Computed values

Formula  Symmetry  System  Method  Remark  Result  expt.
TiSnGeO6  P-31c, No. 163  -  r2SCAN meta-GGA  -  static εr 21.0  -
Cu2Mg(PO4)2  P1, No. 1  -  r2SCAN meta-GGA  -  E_hull 4 meV per atom; cohesion energy 5.06 eV atom⁻¹; theoretical density 3.98 g/cc  -
Cs3Hg2F7  I4/mmm, No. 139  -  r2SCAN meta-GGA  -  in-plane (ab) electron effective mass 0.48 m0; electron effective mass me* along the c direction 0.80 m0  -
P63/mmc Hf(0001) on Pn-3m Ag2O(110)  -  -  r²SCAN+rVV10  -  smallest cross-interface atomic separation 1.91 Å; interface dipole barrier 0.208 eV  -
SrTaNbIr2  I-4m2, No. 119  -  r2SCAN meta-GGA  -  stiffness matrix element C11 248 GPa; stiffness matrix element C12 119 GPa; stiffness matrix element C13 97.8 GPa; stiffness matrix element C33 177 GPa; stiffness matrix element C44 51.2 GPa; stiffness matrix element C66 74.8 GPa  -
CrPdPt2  P4/mmm, No. 123  -  GGA-PBEsol  -  current-weighted average electron MFP ⟨ℓ⟩ at 300 K 4.6 nm; magnitude of the current spin polarization 0.0 %  -
Na4RuO4  I4/m, No. 87  -  r2SCAN meta-GGA  -  maximum atomic magnetic moment μ_max 1.81 μ_B; net magnetization 0.38 T  -
EuPt4Ag  F-43m, No. 216  -  r2SCAN meta-GGA  -  imaginary part of the interband dielectric function at 3 eV 12; imaginary part of the interband dielectric function at 5 eV 6.1  -
titanium ditelluride (TiTe2)  P-3c1, No. 165  -  r²SCAN+rVV10  -  sliding energy barrier 0.33 meV/Å²; sliding energy barrier (higher value if there are two interlayer gaps) 0.33 meV/Å²  -
Pd3AuBi  P21/m, No. 11  -  r2SCAN meta-GGA  -  stiffness matrix element C11 163 GPa; stiffness matrix element C12 116 GPa; stiffness matrix element C13 129 GPa; stiffness matrix element C22 208 GPa; stiffness matrix element C23 111 GPa; stiffness matrix element C33 175 GPa  -
AlB2-type calcium disilicide  -  -  r2SCAN meta-GGA  -  unscreened Drude plasma frequency ħω_p 6.22 eV; minimum unscreened plasma energy over polarizations 3.69 eV; lowest plasmon energy 2.62 eV; optical transparency window width ΔE above the plasmon 0.00 eV; −Re(ε)/Im(ε) at a wavelength of 633 nm 2.1; absorptance averaged over the solar spectrum in the opaque limit 34 %  -
LiYPtGe2  I-4m2  -  r2SCAN meta-GGA  -  unscreened Drude plasma frequency ħω_p 4.41 eV; minimum unscreened plasma energy over polarizations 4.36 eV; lowest plasmon energy 15.90 eV; absorptance averaged over the solar spectrum in the opaque limit 46 %; daylight transmittance of a 10 nm film 28 %; hyperbolic bandwidth 0.00 eV  -
bismuth(III) selenide (Bi2Se3)  P21/m, No. 11  -  r²SCAN+rVV10  -  computed electronic band gap 0.93 eV  Bi2Se3 (tetradymite, R-3m): band gap 0.27 eV (298 K)
Sc4O4Se3  Amm2, No. 38  holes in the valence band  r²SCAN + SOC  The undoped crystal's own electrons and holes change the coefficient by 10 μV/K or more up to 10¹⁸ per cm³ at 900 K, and the second set's often at heavier doping and lower temperature too. Those values hang on the gap, and on giving electrons and holes the same relaxation time. r2SCAN usually makes a gap too narrow. HSE06 gives these bands a gap of 1.39 eV  max. power factor/τ (T = 300 K) 32 ×10¹⁰ W/(m K² s); max. power factor/τ (T = 600 K) 73 ×10¹⁰ W/(m K² s); max. power factor/τ (T = 900 K) 120 ×10¹⁰ W/(m K² s)  -
4H-SiC(0001)/Ta3Sn interface  -  -  r2SCAN meta-GGA  -  interfacial energy γ 1.54 J/m²  -
Th2S5  Pbcn  interstitial H, in the growth that favours it most  r²SCAN with HSE06 band edges  -  defect formation energy E^f for a mid-gap Fermi level 1.58 eV  -
ZnInAsTe  Pmn21, No. 31  start: HSE06  G0W0@HSE06 with spin-orbit coupling  -  computed electronic band gap 1.31 eV  -
Li4CrReO6  C2, No. 5  -  HSE06 hybrid DFT  -  maximum absolute local magnetic moment on Cr (atomic-sphere integration) 2.43 μ_B; maximum absolute local magnetic moment on Re (atomic-sphere integration) 0.90 μ_B  -
C10H10Cl6CoN2  P-1  -  r²SCAN+rVV10  -  m(Co) 2.48 μ_B  -
LaYRuCu  F-43m, No. 216  -  r2SCAN meta-GGA  -  nearest-neighbour La–Cu distance 3.04 Å; nearest-neighbour Y–Ru distance 3.04 Å  -
lithium orthovanadate (Li3VO4)  P-43m, No. 215  -  vdW-DF  -  computed electronic band gap 3.66 eV  Li3VO4 (Pmn21): optical gap 3.87 eV (single crystal, UV-visible transmission edge)
Nb12Sn3Te  Pmmm, No. 47  -  r2SCAN meta-GGA  -  average volume per atom 18.6 Å3/atom  -
Ca3EuBi2O  I4mm  -  r²SCAN+rVV10  -  E_hull 1 meV per atom; cohesion energy 4.19 eV atom⁻¹; theoretical density 6.25 g/cc; spin-orbit-corrected formation energy per atom -1.740 eV atom⁻¹  -
TiPdPt  Pnma, No. 62  -  r2SCAN meta-GGA  -  incompressibility 202 GPa  -